First-principles data

* monoclinic Hg7CdTe8 in No. 12, at 0.5 GPa: PBEsol density of states within about 0.4 eV of the Fermi level 0.490 states/eV per atom
* Nb2MoSe6 in P-1: optB88-vdW density of states within about 0.4 eV of the Fermi level 0.379 states/eV per atom
* orthorhombic MoW2SnS8 in No. 25, Ta substitutional on W (site 1 of 2), 1 in 4: HSE06+D3(BJ) density of states within about 0.4 eV of the Fermi level 0.203 states/eV per atom
* trigonal Pt4S3Te5 in No. 156, neutral S monovacancy (site 1 of 3), 36-atom cell: r²SCAN+D3(BJ) density of states within about 0.4 eV of the Fermi level 0.366 states/eV per atom
* tetragonal Al4Ga3InLa2Ba2 in No. 107, on the lattice of Ba2Sr2InGa3Al4: HSE06 density of states within about 0.4 eV of the Fermi level 0.577 states/eV per atom
* Mn4Ir7Ge6 in Im-3m: rev-vdW-DF2 (remark: not the ground state) density of states within about 0.4 eV of the Fermi level 0.619 states/eV per atom, spin polarisation near the Fermi level 14.43 %, largest spin moment on one atom 3.729 μB; vs experimental value: ordered moment 4.11 μB (for Mn, 10 K, neutron powder diffraction)
* AlNb2C MAX phase, La substitutional on Nb, 1 in 16: r²SCAN+D3(BJ)+SOC density of states within about 0.4 eV of the Fermi level 0.362 states/eV per atom
* UNi2Ge2 in I4/mmm: PBEsol density of states within about 0.4 eV of the Fermi level 1.665 states/eV per atom, largest spin moment on one atom 1.789 μB
* tetragonal FeVTa2 in No. 123, Co substitutional on Fe, 1 in 8: r2SCAN (remark: doubtful) density of states within about 0.4 eV of the Fermi level 0.742 states/eV per atom, spin polarisation near the Fermi level -17.77 %, net spin moment of the cell 1.609 μB, largest spin moment on one atom 1.429 μB
* monoclinic CaSrP in No. 10: HSE06+D3(BJ) density of states within about 0.4 eV of the Fermi level 0.408 states/eV per atom, highest zone-centre vibration of the computed cell 294.0 cm⁻¹, energy of mixing from Sr2P and Ca2P in the R-3m structure 1.022 meV/atom
* orthorhombic Pd6Pt2V in No. 69: HSE06 density of states within about 0.4 eV of the Fermi level 0.712 states/eV per atom
* orthorhombic TaS2 in No. 42, started as Fmm2: MN15-L density of states within about 0.4 eV of the Fermi level 0.607 states/eV per atom
* tetragonal Au2Nb3 in No. 139, Lu substitutional on Nb (next to 5 Au and 9 Nb), 1 in 15: r2SCAN density of states within about 0.4 eV of the Fermi level 0.654 states/eV per atom
* Sr2Rh3Sn in R-3m: M06-SX density of states within about 0.4 eV of the Fermi level 0.343 states/eV per atom
* tetragonal Pt2BaAs2 in No. 139: HSE06 density of states within about 0.4 eV of the Fermi level 0.382 states/eV per atom
* monoclinic NbTi5C2 in No. 6: PBEsol density of states within about 0.4 eV of the Fermi level 0.815 states/eV per atom, energy of mixing from Nb3C and Ti3C in the Pmmn structure 2.585 meV/atom
* Mn5Al6 in Immm: r2SCAN density of states within about 0.4 eV of the Fermi level 0.463 states/eV per atom, spin polarisation near the Fermi level -32.64 %, largest spin moment on one atom 3.156 μB
* V2W4C3N3 in P3m1: r²SCAN+D3(BJ)-ATM+SOC density of states within about 0.4 eV of the Fermi level 0.281 states/eV per atom
* tetragonal Pd9Hf2Mg in No. 123, neutral Pd monovacancy (site 4 of 4), 24-atom cell: HSE06 density of states within about 0.4 eV of the Fermi level 0.245 states/eV per atom
* triclinic SnIn7Au2 in No. 1: r2SCAN (remark: doubtful) density of states within about 0.4 eV of the Fermi level 0.356 states/eV per atom, energy of mixing from AuSn4 and AuIn4 in the Ccce structure -8.306 meV/atom
* Ag2CuSbSe4 in I-42m: PBEsol density of states within about 0.4 eV of the Fermi level 0.413 states/eV per atom, shear modulus (Hill average) 13.79 GPa, Young's modulus (Hill average) 38.40 GPa, elastic constant C11 68.62 GPa, elastic constant C12 51.62 GPa, elastic constant C13 55.55 GPa
* Ga3N2Sb in R3: LAK density of states within about 0.4 eV of the Fermi level 0.059 states/eV per atom